Simulation summary

We ran r2SCAN on VMoMnFeAl [R3m] and found that its mean atomic volume is 12 A^3/atom.
When FrAuH3 [I4/mmm] is calculated with r2SCAN, the mean atomic volume is 20 A^3/atom.
When In$_2$GeS [I$\bar{4}$2d] is calculated with MACE-MPA-0 (machine-learned potential), the mean atomic volume is 28 A^3/atom.
We ran r2SCAN on Sr$_{15}$Pd$_5$O$_{24}$ [R32] and found that its mean atomic volume is 15 A^3/atom.
When RbLaAs [Imm2] is calculated with r2SCAN, the mean atomic volume is 34 A^3/atom.
We ran optPBE-vdW on VTe$_4$ [P4/mcc] and found that its mean atomic volume is 29 A^3/atom.
We ran HSE06+D3 on Hf$_2$S$_4$BrCl$_3$ [P1] and found that its mean atomic volume is 25 A^3/atom.
We ran r2SCAN on CdHOBr [P6$_3$mc] (+4.5% biaxial strain parallel to (0001)) and found that its mean atomic volume is 17 A^3/atom.
We ran PBEsol on Cd$_4$HgS$_4$Se [R3m] and found that its mean atomic volume is 25 A^3/atom.
We ran r2SCAN on SiP [P6$_3$/mmc] and found that its mean atomic volume is 22 A^3/atom. In the lab, SiP (Cmc21) shows a volume of 20.64 Å³/atom (293 K, diffraction).
When CaAg$_3$Al [P6$_3$/mmc] is calculated with r2SCAN, the mean atomic volume is 21 A^3/atom.
We ran r2SCAN on CoNi$_2$Cu [R$\bar{3}$m] and found that its mean atomic volume is 11 A^3/atom.
We ran r2SCAN+rVV10 on Ba$_2$AuO$_3$ [C2/m] and found that its mean atomic volume is 18 A^3/atom.
When Fe$_3$Ge [Pm$\bar{3}$n] is calculated with r2SCAN, the mean atomic volume is 12 A^3/atom. When Fe3Ge (P63/mmc) is measured, the volume is 12.21 Å³/atom (diffraction).
When USI3 [Imma] is calculated with r2SCAN+rVV10, the mean atomic volume is 41 A^3/atom.
We ran HSE06 on Sr$_2$Cu$_2$O$_5$ [Pbam] ([001] axis strained uniaxially by -2%) and found that its mean atomic volume is 12 A^3/atom.
We ran LDA on MgZnO$_2$ [P$\bar{3}$m1] and found that its mean atomic volume is 9 A^3/atom.
When Ga$_3$SbCl$_6$ [P2$_1$] is calculated with r2SCAN+rVV10, the mean atomic volume is 29 A^3/atom.
When Zr$_2$AgIn$_5$ [Pbam] is calculated with r2SCAN, the mean atomic volume is 21 A^3/atom.
We ran r2SCAN on Ti$_2$SnGeO$_8$ [Cmmm] and found that its mean atomic volume is 11 A^3/atom.
We ran HSE06 on In$_5$N$_3$P$_2$ [R$\bar{3}$m] and found that its mean atomic volume is 15 A^3/atom.
We ran r2SCAN on Ba$_4$BiAsO$_8$ [Cmmm] ([100] axis strained uniaxially by -0.75%) and found that its mean atomic volume is 17 A^3/atom.
We ran GFN1-xTB (tight binding) on PdCu7 [Fm-3m] and found that its mean atomic volume is 14 A^3/atom.
When Sb2S2Se [R-3m] (-1.5% biaxial strain in the (0001) plane) is calculated with PET-MAD-S 1.6+D3(BJ) (machine-learned potential), the mean atomic volume is 25 A^3/atom.